r²SCAN+U gives YCrTiO5 (Pbam, orthorhombic) (at 600 K) a frequency ω at which the normalized cumulative κL of 100 nm grains reaches 50% of 87 cm^-1 and a frequency ω at which the normalized cumulative κL of 100 nm grains reaches 90% of 393 cm^-1.
r²SCAN+D3(BJ) predicts that C12H12O4 (C2/m, monoclinic) (at 4.5 GPa) has a cell parameter a of 11.79 angstrom, a unit cell dimension b of 5.758 angstrom, a cell length c of 5.974 angstrom, a density of 1.804 g/cm³, an average nearest-neighbour interatomic distance of 1.145 angstrom and a minimum first-shell distance around H of 1.075 angstrom. Experiment gives C12H12O4 (C2/m) a = 13.58, b = 6.437, c = 5.895 Å (single crystal, 293 K, single-crystal X-ray diffraction, on the paper's own axes).
r²SCAN+U gives Ni2PdO4 (Cmmm, orthorhombic) an average on-site force constant of Ni of 174 N/m, an average on-site force constant of Pd of 692 N/m and an average on-site force constant of O of 214 N/m.
r²SCAN predicts that Mg2Rh5SiP2 (P4/mbm, tetragonal) has an average interband ε₂ between 800 and 2500 nm of 31.
r²SCAN gives YNi2Si2 (I4/mmm, tetragonal) a superconducting pairing gap of 0.039 meV, a London penetration depth λL of 46 nm, a coherence length of 1800 nm, a renormalized Sommerfeld coefficient γ0(1 + λep) of 11 mJ/(K² mol of formula units), a N(EF) for both spins of 0.65 per eV per atom and a plasma frequency of 5.1 eV.
r²SCAN+rVV10 gives Pnma TiB(001) on Fd-3m Si(100) a minimum distance across the interface d_min of 1.97 angstrom and a potential step due to the interface dipole of -0.838 eV.
r²SCAN gives Ag5As (Cm) an imaginary dielectric function ε2 (interband only) at 0.5 eV of 51, an imaginary dielectric function ε2 (interband only) at 0.75 eV of 45, an imaginary dielectric function ε2 (interband only) at 1 eV of 37, an imaginary dielectric function ε2 (interband only) at 1.25 eV of 36, an imaginary dielectric function ε2 (interband only) at 1.5 eV of 31 and an imaginary dielectric function ε2 (interband only) at 2 eV of 21.
HSE gives zircon-type calcium chromate a calculated band-gap energy of 3.70 eV.
r²SCAN predicts that L12-ordered CrPt3 (at 300 K) (remark: metallic, and in good metals electrons carry most of the heat; the lattice part leaves out scattering by electrons, so may be too high) has an electronic contribution to the thermal conductivity (WF law, PBEsol, 300 K) of 25 W/mK, a lattice thermal conductivity κL of 5.9 W/mK, an isotopically pure lattice thermal conductivity of 5.9 W/mK, a lattice thermal conductivity κL for 100 nm grains of 4.2 W/mK, a lattice contribution to the thermal diffusivity of 2.2 mm²/s, an isochoric heat capacity Cv of 2.68 MJ/(m³ K) and a specific-heat-weighted anharmonic phonon linewidth in percent of frequency of 1.3.
r²SCAN gives SrAg2AlSi (Imm2, orthorhombic) a rigidity modulus of 32.3 GPa, a tensile modulus of 84.1 GPa, a Poisson's ratio of 0.30, a density of 5.62 g/cm³, a bulk modulus under hydrostatic loading of 70.0 GPa and a universal anisotropy of 0.38.
HSE gives RbMnMo2O8 (C2/m) a maximum absolute local magnetic moment on Mn (atomic-sphere integration) of 3.29 μ_B.
r²SCAN predicts that TaRhPt2 (Amm2, orthorhombic) has a Re εr at 633 nm wavelength of 20 and a dielectric loss factor ε″ at 633 nm wavelength of 32.